DFT results

compound & symmetry & system & theory & atomic volume [Å³ per atom] & experimental value \\
\hline
CaMn$_{2}$GeN$_{4}$ & I$\bar{4}$2m & - & r2SCAN meta-GGA & 11.5 & - \\
Zr4Cu & I4/mmm & - & MACE-MPA-0 (machine-learned potential) & 21.0 & - \\
hexagonal WC & P-6m2 & - & PET-MAD-S 1.6 (machine-learned potential) & 10.5 & volume = 10.38 Å³/atom (diffraction) \\
Ba$_{2}$HfTaO$_{6}$ & P4/mmm & - & MACE-MPA-0 (machine-learned potential) & 14.5 & - \\
Sc$_{5}$CuS$_{8}$ & F$\bar{4}$3m & - & HSE06 hybrid DFT & 21.3 & - \\
ZrO2 & Pnma & - & r2SCAN meta-GGA & 11.8 & ZrO2 (P21/c): volume = 11.74 Å³/atom (diffraction) \\
magnesium metagermanate (MgGeO$_{3}$) & P2$_{1}$/m & uniaxial strain ∥ [010]: -1.5% & MACE-MPA-0+D3(BJ) (machine-learned potential) & 12.1 & unstrained MgGeO3 (C2/c): volume = 10.88 Å³/atom (293 K, diffraction) \\
CuGeSe2 & R-3m & - & GGA-PBEsol & 18.4 & - \\
BaSrMgAs$_{2}$ & Cm & - & r2SCAN meta-GGA & 30.9 & - \\
LaCoNb$_{2}$O$_{7}$Br & P4/mmm & - & r2SCAN meta-GGA & 14.9 & - \\
GdGePO & R$\bar{3}$m & - & r2SCAN+rVV10 & 19.0 & - \\
K$_{4}$CoP$_{2}$S$_{8}$ & P$\bar{1}$ & - & r2SCAN+rVV10 & 25.1 & - \\
Li$_{2}$SrNpF$_{8}$ & C2 & - & r2SCAN meta-GGA & 13.1 & - \\
CaAg$_{6}$Sn$_{2}$ & P4/mmm & - & r2SCAN meta-GGA & 21.5 & - \\
Mn$_{13}$Fe$_{2}$ & P$\bar{1}$ & - & r2SCAN meta-GGA & 14.1 & - \\
cadmoselite (cadmium(II) selenide) & - & uniaxial strain ∥ [11$\bar{2}$0]: -2.25% & WC & 28.5 & unstrained CdSe (P63mc): volume = 28.05 Å³/atom (diffraction) \\